DFT results

Calculations on Lu₃PbC [Pm3̄m] with LDA yield a volume of 20.2 Å³ per atom. Calculations on Nb₂C [P3̄m1] with r2SCAN yield a volume of 14.1 Å³ per atom. Calculations on B₃N₂P [I4̄m2] (ε_biax = -1% in the (100) plane) with GFN1-xTB (tight binding) yield a volume of 7.7 Å³ per atom. Calculations on BiAu3Br6 [R-3] with r2SCAN+D4 yield a volume of 30.3 Å³ per atom. Calculations on HgS [P63mc] with Stillinger-Weber (force field) yield a volume of 25.1 Å³ per atom. Experiment gives HgS (F-43m) a volume of 25.05 Å³/atom (diffraction). Calculations on NaNGeO [R3m] with PBEsol yield a volume of 17.3 Å³ per atom. Calculations on Cu₂HfIn [Fm3̄m] with r2SCAN yield a volume of 16.0 Å³ per atom. With r2SCAN, we obtain for Ca₂ZrTe₄ [Cmmm] a volume of 34.9 Å³ per atom. With r2SCAN+U, we obtain for MnNb₂O₇ [C2/c] a volume of 11.1 Å³ per atom. With r2SCAN+rVV10, we obtain for half-Heusler LiZnAs [F4̄3m] a volume of 17.0 Å³ per atom. With PBE, we obtain for TmPtAl [Pnma] a volume of 19.3 Å³ per atom. Calculations on Cs3BP2 [Immm] with r2SCAN+rVV10 yield a volume of 36.6 Å³ per atom. In the lab, Cs3BP2 (C2/c) shows a volume of 36.78 Å³/atom (diffraction). With r2SCAN+rVV10, we obtain for Sc₂ZrReC₄ [Immm] a volume of 11.8 Å³ per atom. With PET-OMat-S+D3(BJ) (machine-learned potential), we obtain for anatase HfO₂ a volume of 14.0 Å³ per atom. Experimentally, HfO2 (P21/c) has a volume of 11.53 Å³/atom (diffraction). With PBE, we obtain for Cs₄BaAs₂ [C2/c] a volume of 50.9 Å³ per atom. Calculations on MnSb₂Te₄ [R3̄m] with r2SCAN yield a volume of 31.6 Å³ per atom. With PBE, we obtain for KCuZrSe₃ [Cmcm] a volume of 24.9 Å³ per atom. Calculations on Os [P63/mmc] (at 6 GPa) with PET-OMAD-S (machine-learned potential) yield a volume of 13.7 Å³ per atom. In the lab, Os (P63/mmc) at ambient pressure shows a volume of 13.99 Å³/atom (diffraction). Calculations on K₂Na₂BaSb₂ [R3m] with r2SCAN+rVV10 yield a volume of 35.4 Å³ per atom. Calculations on rocksalt ScS with SevenNet-0 (machine-learned potential) yield a volume of 17.8 Å³ per atom. In the lab, ScS (Fm-3m) shows a volume of 17.23 Å³/atom (diffraction). With PBE, we obtain for LiTcO₄ [F4̄3m] a volume of 25.6 Å³ per atom. Calculations on BiCuS₂ [Pnma] with r2SCAN+rVV10 yield a volume of 21.6 Å³ per atom. Measurements on it find a volume of 21.81 Å³/atom (diffraction). Calculations on RbGeCl3 [R3c] with rev-vdW-DF2 yield a volume of 29.5 Å³ per atom. As measured, RbGeCl3 (P21/m) has a volume of 30.86 Å³/atom (diffraction). With r2SCAN, we obtain for ThCu₂Bi₂ [P3̄m1] a volume of 25.3 Å³ per atom.